Nb12AlSiSb2(312) [Fm-3, no. 202] was studied in PBEsol, where its electron work function equals 3.86 eV.

Pb4O3I2 [C222] was studied in r2SCAN+rVV10, where its lowest optical phonon frequency at Γ equals 40 cm^-1 and its wavenumber of the highest vibrational mode at the Brillouin zone center with TO–LO splitting equals 459 cm^-1.

Within r2SCAN+rVV10, CaI3(SCN) [P-1, no. 2] is found to have a net magnetization of 0.00 μB/atom.

Li2PtBi [F-43m, no. 216] was studied in r2SCAN+rVV10, where its atomic volume equals 17.0 Å³ per atom.

CaPbTe2 [P4/mmm, no. 123] was studied in PW91 (remark: doubtful: it includes the strain energy of another functional's geometry), where its E_mix (ref. CaTe and PbTe, both Fm-3m) equals 11.85 meV/atom.

CoNbO4 [I41md, no. 109] (temperature: 300) was studied in Boltzmann equation in PBEsol, where its average lattice thermal conductivity at room temperature (PBEsol) equals 10.55 W/(m K).

η-Ta2N3 [Pnma, no. 62] was studied in HSE06, intrinsic part, bands filled at 300 K, where its σSH (HSE06) equals -46 ħ/e S/cm and its HSE06 spin Hall conductivity with spin polarization parallel to the spin current equals 17 ħ/e S/cm.

As measured, MgO (Fm-3m) has a volume of 9.33 Å³/atom (298 K, diffraction). periclase (MgO) (no spin) was studied in r2SCAN, where its atomic volume equals 9.3 Å³ per atom.